Formula, Symmetry, System, Method, Average volume per atom [Å^3/atom], experiment
Ga4S3Se, C2/m, "C2/m-type order, 44% pairs of dissimilar atoms", HSE06+D3, 22.8, -
wolframite-type indium niobate, -, -, AM05, 12.1, volume 11.96 Å³/atom (diffraction)
Bi2BrIS2, Pmm2, -, r2SCAN+D4+SOC, 33.4, -
Mg3Se5Zn2, I-4m2, -, LDA+U, 23.5, -
AlRbS2, Ama2, -, DFT-PBEsol, 30.8, -
BiBr6CaRb, P312, -, r2SCAN+rVV10, 38.0, -
Bi7Ga5In2, R3m, -, MACE-MPA-0 (machine-learned potential), 34.3, -
Al2MnSi, P2_1/c, -, r2SCAN+rVV10, 14.8, -
sphalerite-type cadmium selenide, -, -1% (110) biaxial strain, bond-order (force field), 27.3, unstrained CdSe (P63mc): volume 28.05 Å³/atom (diffraction)
Co2NNiZn, P4/mmm, -, DFT (r2SCAN), 10.4, -
B2Cu2Ni5Si, P4/mbm, -, DFT (r2SCAN), 9.8, -
Co3Cu2In3, P-62m, -, DFT-PBEsol, 15.1, -
Bi3Ga2Mg3, Fmmm, -, BEEF-vdW, 26.2, -
ClIrLa2, R-3m, -, r2SCAN+rVV10, 27.9, -
Ba24O40RhSn7, I-4, -, DFT (r2SCAN), 19.1, -
V5Cr4, I4/mmm, -, DFT (r2SCAN), 12.6, -